First-principles data

We ran r2SCAN+rVV10 on the (10-17) facet of MoB4 (R-3m) and found that its work function is 4.97 eV.

We ran SOGGA on PdNi6Au3Sn2 (P-3m1) and found that its theoretical band gap is 0.00 eV.

We ran r2SCAN on Pd2Cu (Immm) and found that its mean surface energy of the equilibrium shape is 1.606 J/m², its flatness of the equilibrium shape is 1.01, its elongation of the equilibrium shape is 1, its sphericity of the equilibrium shape is 0.93 and its formation energy of a 5 nm particle is 0.120 eV per atom.

We ran r2SCAN on ZrFe4Al8 (I4/mmm) and found that its net moment is 0.49 μB per atom.

When Sc2HfIr2 (P-3m1) (+0.75% uniaxial strain parallel to [11-20]) is calculated with PET-MAD-S 1.6 (machine-learned potential), the lowest optical phonon at the zone centre (negative if imaginary) is 115.8 cm⁻¹.

When Rb2O (Fm-3m) (same cell size and shape as K2O) is calculated with HSE06, the theoretical smallest direct gap is 4.049 eV, the shear modulus (Hill average) is 16.82 GPa, the Young's modulus (Hill average) is 45.79 GPa, the elastic constant C11 is 104.5 GPa, the elastic constant C12 is 30.37 GPa and the elastic constant C44 is 9.27 GPa.

When MoCr2Pt9 (P4/mmm) is calculated with r2SCAN, the states at the Fermi level is 1.03 per eV per atom.

We ran r2SCAN on Y3Ru2Zn4 (C2/m) (ε_biax = +3% in the (001) plane) and found that its volume is 20.0 Å³ per atom.

We ran LDA on Nb2CSe2 (P-3m1) (remark: doubtful: it includes the strain energy of another functional's geometry) and found that its energy of formation is -0.86 eV per atom.

When MgCdP2O7 (C2) is calculated with r2SCAN, the hole mass (at 23° from [101]) is 1.1 m_e, the hole mass (along b) is 3.2 m_e and the hole mass (along [10−1]) is 5.8 m_e.

We ran r2SCAN shifted to the HSE06 gap on Ca2CuF8 (C2/m) and found that its refractive index at 589 nm (along b) is 1.78, its refractive index at 589 nm (at 41° from c) is 1.95 and its refractive index at 589 nm (at 21° from a) is 2.16.

When V2Pd6Pt (C2/m) is calculated with r2SCAN, the shear modulus is 78.6 GPa, the Young's modulus is 207 GPa, the Poisson ratio is 0.32, the density is 11.8 g/cm³, the hydrostatic bulk modulus is 186 GPa and the universal anisotropy index is 0.76.

We ran r2SCAN on Sr2InReN4 (P-1) and found that its field gradient Vzz (In) is -16.3 ×10²¹ V/m², its field gradient's asymmetry (In) is 0.44, its quadrupole coupling size (In) is 305 MHz, its highest NQR line (In) is 50.0 MHz, its field gradient Vzz (Re) is 10.9 ×10²¹ V/m² and its field gradient's asymmetry (Re) is 0.61.

We ran r2SCAN with HSE06 band edges on the Zr self-interstitial (Zr_i) in BaZrF6 (Cmme) (remark: further charges may be stable) and found that its transition level above valence band (+1/0) is 7.50 eV and its transition level below conduction band (+1/0) is 1.22 eV.

We ran r2SCAN on Ta4Mo3 (C2/m) and found that its lattice constant a is 10.34 Å, its lattice constant b is 3.225 Å, its lattice constant c is 7.167 Å, its density is 14.19 g/cm³, its mean distance to the nearest neighbour is 2.752 Å and its β of the conventional cell is 97.58 °.

When CoNi6Cu (P4/mmm) is calculated with r2SCAN, the volume is 10.6 Å³ per atom.

When Mg2ScTi3S8 (R-3m) is calculated with r2SCAN, the resistivity times mean free path along worst axis is 789 ×10⁻¹⁶ Ω m².

When Nb on Hf's site in CuScHfS4 (Imma) is calculated with r2SCAN with HSE06 band edges, the emission width at 300 K (hole capture at charge 0) is 0.26 eV.

We ran r2SCAN+rVV10 on the cubic MgAl2O4(100)/tetragonal Pb2ZrTiO6(110) [perovskite (100)] interface and found that its shortest distance across is 1.80 Å.

When Sr2Pd3Zn5 (Ibam) is calculated with r2SCAN, the reflectance (450 nm) is 59 %, the reflectance (550 nm) is 72 %, the reflectance (633 nm) is 74 % and the reflectance (650 nm) is 74 %.

We ran HISS+SOC on AuGeAs2 (C2/m) (at 20 GPa) and found that its theoretical band gap is 0.00 eV.

When BaScTe2F (P4/mmm) is calculated with LDA, the volume is 26.5 Å³ per atom.

We ran r2SCAN + spin-orbit coupling on BaCdSb2 (I4/mmm) (remark: The undoped crystal's own electrons and holes change the coefficient by 10 μV/K or more up to 10²⁰ per cm³ at 300 K, up to 10²¹ at 600 K and up to 10²¹ at 900 K, and the second set's often at heavier doping and lower temperature too. Those values, of which some even have their sign reversed, hang on the overlap, and on giving electrons and holes the same relaxation time. r2SCAN can close a real gap) and found that its undoped Seebeck coefficient with scattering by density of states (300 K) is -58 μV/K, its undoped Seebeck coefficient with scattering by density of states (600 K) is -87 μV/K and its undoped Seebeck coefficient with scattering by density of states (900 K) is -97 μV/K.

When a Cd substitutional on Al (Cd_Al) (site 2 of 2) in Ti12NiAl3 (P4/mmm) (1 out of 6) is calculated with r2SCAN, the density of states within about 0.4 eV of the Fermi level is 1.202 states/eV per atom.

When Li4MnSn2Se7 (Cc) is calculated with r2SCAN+rVV10, the hole mass (along b) is 2.0 m_e, the hole mass (at 15° from the normal to the bc plane) is 2.6 m_e and the hole mass (at 15° from c) is 6.0 m_e.

We ran HSE06 on a Na substitutional on Ca (Na_Ca) in CaF2 (Pnma) (remark: further charges may be stable) and found that its transition level above valence band (0/-1) is 1.17 eV and its transition level below conduction band (0/-1) is 8.85 eV.

We ran r2SCAN on L10 CoPt and found that its net moment is 1.23 μB per atom. Experiment gives it a net moment of 1.2 μB/atom.

When B1 CdO is calculated with LDA, the density of states within about 0.4 eV of the Fermi level is 0.324 states/eV per atom and the highest zone-centre vibration of the computed cell is 432.6 cm⁻¹.

We ran r2SCAN+rVV10 on Sr2ThS4 (Pbam) and found that its electron density of states mass is 0.85 m_e, its effective density of conduction states at 300 K is 2e+19 per cm³, its distance to the next conduction band is 0.17 eV, its hole mass is 2.1 m_e, its hole density of states mass is 2.8 m_e and its effective density of valence states at 300 K is 1.2e+20 per cm³.

When Fe2Ge3 (R-3c) is calculated with r2SCAN, the states at the Fermi level is 0.70 per eV per atom.

We ran PBEsol on CdAl4Sb4Te (R3m) and found that its mean electron mass is 0.15 electron masses.

We ran PET-OMat-S (machine-learned potential) on MnAgIn2Te4 (I-42m) and found that its elastic constant C44 is 14.18 GPa, its Poisson's ratio (Hill average) is 0.370, its longitudinal speed of sound in a polycrystal is 2.863 km/s, its transverse speed of sound in a polycrystal is 1.300 km/s and its elastic Debye temperature is 133.1 K.